Compound, Space group, Case, Method, Result, observed
lanthanum tantalate, I41/a, -, r²SCAN, density 7.51 g/cc; formation energy with respect to competing phases 13 meV atom⁻¹; cohesive energy 7.38 eV atom⁻¹, -
AgRb3Cl4, Pm-3m, -, GGA-PBEsol, Debye temperature from elastic constants 174.7 K, -
Cu2Pt3Co, P3m1, -, MACE-MPA-0 (machine-learned potential), elastic stiffness c44 56.97 GPa; Poisson's ratio (Hill) 0.338, -
Hf4NS, P63/mmc, (10-12) surface, r²SCAN, surface energy γ 2.11 J m⁻², -
Sc4PbCBi, I4mm, -, GGA-PBEsol, mean atomic volume 21.1 Å^3/atom, -
Lu3GeB, Pm-3m, -, r²SCAN, bulk modulus B 76 GPa, -
NiFeB2, Amm2, -, r²SCAN, largest atomic magnetic moment 1.80 μB; magnetization 0.00 T; absolute DOS spin polarization at EF 0.0 %; min(E_non-FM) − EFM -11 meV per magnetic atom, -
beryllium aluminum oxide, P-3m1, -, PBE0, mean atomic volume 8.2 Å^3/atom, BeAl2O4 (Pnma): volume 8.14 Å³/atom (diffraction)
B2AsSb, P-4m2, -, GGA-PBEsol, "frequency of the lowest Γ-point optical mode (negative values denote imaginary frequencies) 153.4 cm⁻¹; mean κ_lat (T = 300 K) 291.4 W/m·K; lattice thermal conductivity perpendicular to the c axis at room temperature 337.1 W/m·K; κL,c(300 K) 200.1 W/m·K; mean κ_lat of the monoisotopic crystal at room temperature 381.1 W/m·K", -
LiOsP, P4/nmm, -, LDA, TDDFT absorption depth at 30.4 nm 39.9 nm; TDDFT absorption depth at 58.4 nm 12.1 nm; R(30.4 nm) from TDDFT 0.41 %; R(58.4 nm) from TDDFT 18.7 %; ratio of the absorption depth at 30.4 nm to that at 58.4 nm 3.3, -
wurtzite BP, P63mc, -, PET-OMat-S (machine-learned potential), mean atomic volume 11.8 Å^3/atom, BP (F-43m): volume 11.68 Å³/atom (diffraction)
LiNaO, F-43m, -, HSE06@PBE, theoretical energy gap 4.60 eV, -
B3As2Bi, P3m1, -, GGA-PBEsol, modulus of rigidity (Hill average) 95.80 GPa; Hill Young's modulus EH 224.7 GPa; elastic stiffness c11 250.5 GPa; elastic stiffness c12 49.41 GPa; elastic stiffness c13 37.67 GPa, -
Cu3Mg3Y2Lu, Amm2, -, r²SCAN, mean atomic volume 20.9 Å^3/atom, -
gallium monoxide, P63/mmc, -, "a learned potential, on a structure that the potential relaxed and DFT didn't", "V_MLIP (MLIP-relaxed geometry, not DFT-relaxed) 12.82 Å^3/atom; energy of formation ΔEf from a machine-learned interatomic potential at the geometry optimized with that potential rather than DFT -1.738 eV atom⁻¹; ML-potential decomposition energy (negative if stable, structure relaxed by the potential and not by DFT) 158 meV atom⁻¹", -
fluorite-type cobalt disilicide, -, +3% [110] uniaxial strain, MACE-MPA-0 (machine-learned potential), frequency of the lowest Γ-point optical mode (negative values denote imaginary frequencies) 286.5 cm⁻¹, -